{"formula": "Ga2Cu2CaBa", "sg": "P-3m1", "xc": "optB88-vdW", "E_f [eV per atom]": -0.35}
{"formula": "CuAu-ordered InCuS2", "sg": "P-4m2", "xc": "AM05", "remark": "doubtful: it includes the strain energy of another functional's geometry", "E_f [eV per atom]": -0.45, "measured": "InCuS2 (I-42d): formation enthalpy = -222 kJ/mol (from 902 to 1,110 K, by Knudsen-cell mass spectrometry)"}
{"formula": "Ru3Ti5", "sg": "P4/mmm", "xc": "r2SCAN+SOC", "remark": "doubtful: it includes the strain energy of another functional's geometry", "E_f [eV per atom]": -0.65}
{"formula": "Ge2SiO6", "sg": "Ibam", "xc": "r²SCAN", "E_f [eV per atom]": -2.14}
{"formula": "In2CuAgS4", "sg": "I-4", "xc": "r²SCAN", "E_f [eV per atom]": -0.62}
{"formula": "Pt3PrB", "sg": "P4mm", "xc": "r²SCAN", "E_f [eV per atom]": -0.94}
{"formula": "La6AgIn3Se14", "sg": "P3", "xc": "r²SCAN", "E_f [eV per atom]": -1.69}
{"formula": "V2MgB6", "sg": "P6/mmm", "xc": "GAM", "E_f [eV per atom]": -0.47}
{"formula": "monoclinic Ni3Ta", "xc": "LAK", "E_f [eV per atom]": -0.23}
{"formula": "In5P2As3", "sg": "Imm2", "xc": "r2SCAN+D3(BJ)", "remark": "doubtful: it includes the strain energy of another functional's geometry", "E_f [eV per atom]": -0.36}
{"formula": "CdAg2GeTe4", "sg": "I-4", "xc": "LDA", "remark": "doubtful: it includes the strain energy of another functional's geometry", "E_f [eV per atom]": -0.07}
{"formula": "Al2SeS", "sg": "Cm", "xc": "LDA", "remark": "doubtful: it includes the strain energy of another functional's geometry", "E_f [eV per atom]": -0.75}
{"formula": "PdFeNaO4", "sg": "P2/m", "xc": "r2SCAN+U", "E_f [eV per atom]": -1.31}
{"formula": "VCrS4", "sg": "C2", "xc": "r2SCAN+rVV10", "E_f [eV per atom]": -0.91}
{"formula": "Sn4Cu8Eu3", "sg": "P63mc", "xc": "r²SCAN", "E_f [eV per atom]": -0.33}
{"formula": "Au4Rh", "sg": "I4/m", "xc": "r²SCAN", "E_f [eV per atom]": 0.10}
{"formula": "BiInK2Cl6", "sg": "R3", "xc": "SevenNet-l3i5 (machine-learned potential)", "E_f [eV per atom]": -1.42}
{"formula": "Ba2SiTe4", "sg": "Pnma", "xc": "r2SCAN+rVV10", "E_f [eV per atom]": -1.23}
{"formula": "HfSnTe4", "sg": "P3m1", "case": "2 + 2 superlattice", "xc": "SOGGA", "E_f [eV per atom]": -0.44}
{"formula": "FeCuP2", "sg": "P21/m", "xc": "PET-OMat-S (machine-learned potential)", "E_f [eV per atom]": -0.24}
{"formula": "LiCa5Mg9P9S", "sg": "P3m1", "xc": "HSE", "E_f [eV per atom]": -1.15}
{"formula": "Ti3HfGe4Sb4", "sg": "Pmma", "xc": "r²SCAN", "E_f [eV per atom]": -0.45}
{"formula": "Ce5PuP6", "sg": "C2/m", "xc": "r²SCAN", "E_f [eV per atom]": -1.72}
{"formula": "TaBaNaS4", "sg": "P21/c", "xc": "r2SCAN+rVV10", "E_f [eV per atom]": -1.65}
{"formula": "SnLa2BaO6", "sg": "R-3", "xc": "SCAN", "E_f [eV per atom]": -3.03}
{"formula": "Ga2Cu5Y", "sg": "Immm", "xc": "r²SCAN", "E_f [eV per atom]": -0.22}
{"formula": "V3Zn4", "sg": "P6/mmm", "xc": "LDA", "E_f [eV per atom]": 0.13}
{"formula": "Mg3Sb2", "sg": "Ia-3", "xc": "r²SCAN", "E_f [eV per atom]": -0.52, "measured": "Mg3Sb2 (P-3m1): formation enthalpy = -68 kcal/mol"}
{"formula": "Sc4MgNi5", "sg": "P4/mmm", "xc": "r²SCAN", "E_f [eV per atom]": -0.40}
{"formula": "AlFeHf2", "sg": "P4/mmm", "xc": "LDA", "E_f [eV per atom]": -0.33}
{"formula": "ZnP4O11", "sg": "P21/c", "xc": "r²SCAN", "E_f [eV per atom]": -2.18}
{"formula": "Fe2Th2Si2C", "sg": "C2/m", "xc": "r²SCAN", "E_f [eV per atom]": -0.54}